| formula | symmetry | case | functional | result | experiment |
|---|---|---|---|---|---|
| Cu1 F6 Fr2 Tl1 | Fm-3m, #225 | - | r2SCAN shifted to the HSE06 gap | long-wavelength limit of the optical refractive index n∞ 2.03; optical permittivity ε_opt 4.11; index of refraction at 589 nm 2.79; absorption threshold for vertical transitions at α = 1 μm⁻¹ 2.04 eV; calculated absorption threshold measured from the band-gap energy 0.01 eV; absorption threshold for vertical transitions at α = 10 μm⁻¹ 2.21 eV | - |
| CdI2-type stannic selenide | - | - | r2SCAN+rVV10 | volume per atom 26.3 A^3/atom | volume = 25.74 Å³/atom (diffraction) |
| Al1 As3 Ga3 P1 | R3m, #160 | +2.4% biaxial strain in the (11-20) plane | HSE06 | unit cell dimension a 4.040 Å; unit-cell edge length c 39.94 Å; crystal density 4.418 g cm⁻³; average nearest-neighbor distance 2.444 Å; shortest bond length from Ga to its first coordination sphere 2.409 Å; distance from Ga to its farthest first-shell neighbor 2.508 Å | - |
| I7 S1 Ta3 | P3m1, #156 | - | r2SCAN+rVV10 shifted to the HSE06 gap | n⊥c (λ = 589 nm) 2.96; nc(589 nm) 2.44 | - |
| Ag1 Cu4 Yb1 | F-43m, #216 | - | r²SCAN | plasma frequency 4.48 eV; √⟨v_F²⟩ 4.08 ×10⁵ m/s; bulk resistivity × electron mean free path 11.9 ×10⁻¹⁶ Ω m² | - |
| wurtzite-stannite copper cadmium tin sulphide | - | point defect In_Cd, in the growth that favours it most | r2SCAN with HSE06 band edges | formation energy in the +1 charge state with the Fermi level at the valence band maximum -0.34 eV; formation energy in the 0 charge state with the Fermi level at the valence band maximum 0.78 eV | - |
| 3R β-cuprous thiocyanate | R3m, #160 | - | r²SCAN | phonon free energy Fph(50 K) 78 meV atom⁻¹; phonon free energy Fph(100 K) 75 meV atom⁻¹; phonon free energy Fph(200 K) 61 meV atom⁻¹; phonon free energy Fph(298 K) 38 meV atom⁻¹; phonon free energy Fph(600 K) -68 meV atom⁻¹; phonon free energy Fph(1000 K) -262 meV atom⁻¹ | - |
| Au1 Np1 O8 Pb2 | C2/m, #12 | - | r²SCAN | worst-axis ρ0λ 249 ×10⁻¹⁶ Ω m²; transport spin polarization Pt -4 % | - |